Simulation summary

- Sn<sub>6</sub>CoY<sub>2</sub> (space group #65): r2SCAN formation energy relative to the convex hull 15 meV/atom, atomization energy per atom 4.03 eV/atom, Fermi-level density of states 0.40 per eV per atom, γ<sub>band</sub> 8.37 mJ/(mol K²), density ρ 7.25 g/cm3, formation energy with SOC -0.412 eV/atom
- GaPdO<sub>2</sub> (space group #166): r2SCAN formation energy relative to the convex hull 21 meV/atom, atomization energy per atom 4.58 eV/atom, Fermi-level density of states 0.11 per eV per atom, γ<sub>band</sub> 1.08 mJ/(mol K²), density ρ 7.66 g/cm3
- Au<sub>2</sub>ScBaSb<sub>2</sub> (space group #164): r2SCAN+rVV10 formation energy relative to the convex hull 92 meV/atom, atomization energy per atom 4.12 eV/atom, Fermi-level density of states 0.55 per eV per atom, γ<sub>band</sub> 7.86 mJ/(mol K²), density ρ 8.80 g/cm3, formation energy with SOC -0.853 eV/atom
- Ti6PdSe2 (space group P-62m): r2SCAN formation energy relative to the convex hull 76 meV/atom, atomization energy per atom 4.83 eV/atom, Fermi-level density of states 0.48 per eV per atom, γ<sub>band</sub> 10.08 mJ/(mol K²), density ρ 6.27 g/cm3
- Ni<sub>2</sub>EuB<sub>2</sub>C (space group #139): r2SCAN formation energy relative to the convex hull 0.0 meV/atom, atomization energy per atom 5.66 eV/atom, Fermi-level density of states 0.59 per eV per atom, γ<sub>band</sub> 8.34 mJ/(mol K²), density ρ 7.54 g/cm3
- Pd<sub>8</sub>Ge<sub>2</sub>As (space group #12): r2SCAN formation energy relative to the convex hull 5 meV/atom, atomization energy per atom 4.38 eV/atom, Fermi-level density of states 0.32 per eV per atom, γ<sub>band</sub> 8.4 mJ/(mol K²), density ρ 10.63 g/cm3
- InPd<sub>2</sub>Pr<sub>2</sub> (space group #127): r2SCAN formation energy relative to the convex hull 0.0 meV/atom, Fermi-level density of states 0.58 per eV per atom, γ<sub>band</sub> 6.85 mJ/(mol K²), density ρ 8.36 g/cm3
- PtRh<sub>2</sub>Fe (space group #119): r2SCAN formation energy relative to the convex hull 40 meV/atom, atomization energy per atom 5.48 eV/atom, Fermi-level density of states 0.94 per eV per atom, γ<sub>band</sub> 8.84 mJ/(mol K²), density ρ 13.66 g/cm3, formation energy with SOC -0.170 eV/atom
- Sn<sub>3</sub>PdCa<sub>2</sub> (space group #8): r2SCAN formation energy relative to the convex hull 54 meV/atom, atomization energy per atom 3.66 eV/atom, Fermi-level density of states 0.35 per eV per atom, γ<sub>band</sub> 5.04 mJ/(mol K²), density ρ 5.91 g/cm3, formation energy with SOC -0.652 eV/atom
- Ga<sub>4</sub>AgLa<sub>5</sub> (space group #123): r2SCAN formation energy relative to the convex hull 52 meV/atom, atomization energy per atom 3.94 eV/atom, Fermi-level density of states 0.57 per eV per atom, γ<sub>band</sub> 13.5 mJ/(mol K²), density ρ 6.65 g/cm3
- Sc<sub>4</sub>Ge<sub>2</sub>N (space group #139): r2SCAN formation energy relative to the convex hull 61 meV/atom, atomization energy per atom 5.32 eV/atom, Fermi-level density of states 0.70 per eV per atom, γ<sub>band</sub> 11.48 mJ/(mol K²), density ρ 4.40 g/cm3
- YSr<sub>8</sub> (space group #139): r2SCAN formation energy relative to the convex hull 87 meV/atom, atomization energy per atom 1.97 eV/atom, Fermi-level density of states 0.90 per eV per atom, γ<sub>band</sub> 19.17 mJ/(mol K²), density ρ 2.75 g/cm3
- Y<sub>2</sub>SbTe (space group #160): r2SCAN+rVV10 formation energy relative to the convex hull 64 meV/atom, atomization energy per atom 4.96 eV/atom, Fermi-level density of states 0.66 per eV per atom, γ<sub>band</sub> 6.24 mJ/(mol K²), density ρ 5.98 g/cm3, formation energy with SOC -1.460 eV/atom
- GaPdCoHf (space group #216): r2SCAN formation energy relative to the convex hull 52 meV/atom, atomization energy per atom 5.07 eV/atom, Fermi-level density of states 0.33 per eV per atom, γ<sub>band</sub> 3.08 mJ/(mol K²), density ρ 11.32 g/cm3, formation energy with SOC -0.565 eV/atom
- Zn<sub>2</sub>RhMgSr (space group #123): r2SCAN formation energy relative to the convex hull 87 meV/atom, atomization energy per atom 2.68 eV/atom, Fermi-level density of states 0.40 per eV per atom, γ<sub>band</sub> 4.70 mJ/(mol K²), density ρ 5.01 g/cm3
- Zn<sub>2</sub>Au<sub>3</sub>Zr (space group #164): r2SCAN formation energy relative to the convex hull 29 meV/atom, atomization energy per atom 3.54 eV/atom, Fermi-level density of states 0.39 per eV per atom, γ<sub>band</sub> 5.46 mJ/(mol K²), density ρ 13.1 g/cm3, formation energy with SOC -0.408 eV/atom
- ordered Ba<sub>0.75</sub>Ca<sub>0.25</sub>Pd<sub>2</sub> (space group #160): r2SCAN formation energy relative to the convex hull 23 meV/atom, atomization energy per atom 4.06 eV/atom, Fermi-level density of states 0.31 per eV per atom, γ<sub>band</sub> 2.19 mJ/(mol K²), density ρ 8.65 g/cm3
- IrFeLaGe<sub>2</sub> (space group #119): r2SCAN formation energy relative to the convex hull 77 meV/atom, atomization energy per atom 5.33 eV/atom, Fermi-level density of states 0.43 per eV per atom, γ<sub>band</sub> 5.10 mJ/(mol K²), density ρ 9.49 g/cm3, formation energy with SOC -0.636 eV/atom
- Ga<sub>2</sub>Au<sub>7</sub>Cu<sub>2</sub> (space group #12): r2SCAN formation energy relative to the convex hull 85 meV/atom, atomization energy per atom 3.43 eV/atom, Fermi-level density of states 0.32 per eV per atom, γ<sub>band</sub> 8.4 mJ/(mol K²), density ρ 14.84 g/cm3, formation energy with SOC -0.028 eV/atom
- Sc2GaAl2 (space group Amm2): r2SCAN formation energy relative to the convex hull 38 meV/atom, atomization energy per atom 4.17 eV/atom, Fermi-level density of states 0.54 per eV per atom, γ<sub>band</sub> 6.40 mJ/(mol K²), density ρ 3.86 g/cm3
- Pd<sub>2</sub>YGe (space group #62): r2SCAN formation energy relative to the convex hull 0.0 meV/atom, atomization energy per atom 4.99 eV/atom, Fermi-level density of states 0.34 per eV per atom, γ<sub>band</sub> 3.16 mJ/(mol K²), density ρ 8.53 g/cm3
- NbGe<sub>2</sub> (space group #181): r2SCAN formation energy relative to the convex hull 0.0 meV/atom, atomization energy per atom 5.06 eV/atom, Fermi-level density of states 0.47 per eV per atom, γ<sub>band</sub> 3.33 mJ/(mol K²), density ρ 8.15 g/cm3; vs lab value: Sommerfeld coefficient = 7.35 mJ/(mol K²) (by heat capacity, on a single crystal), density = 8.2 g/cm³ (CrSi2 type, x-ray density)
- Mn2GaC (space group R3m): r2SCAN formation energy relative to the convex hull 36 meV/atom, atomization energy per atom 4.37 eV/atom, Fermi-level density of states 0.41 per eV per atom, γ<sub>band</sub> 3.88 mJ/(mol K²), density ρ 7.03 g/cm3; vs lab value: Mn2GaC (P63/mmc): density = 6.96 g/cm³ (theoretical density from lattice parameters)
- Ag<sub>2</sub>Mg<sub>3</sub>Sr<sub>2</sub> (space group #12): r2SCAN formation energy relative to the convex hull 5 meV/atom, atomization energy per atom 2.28 eV/atom, Fermi-level density of states 0.47 per eV per atom, γ<sub>band</sub> 7.77 mJ/(mol K²), density ρ 4.00 g/cm3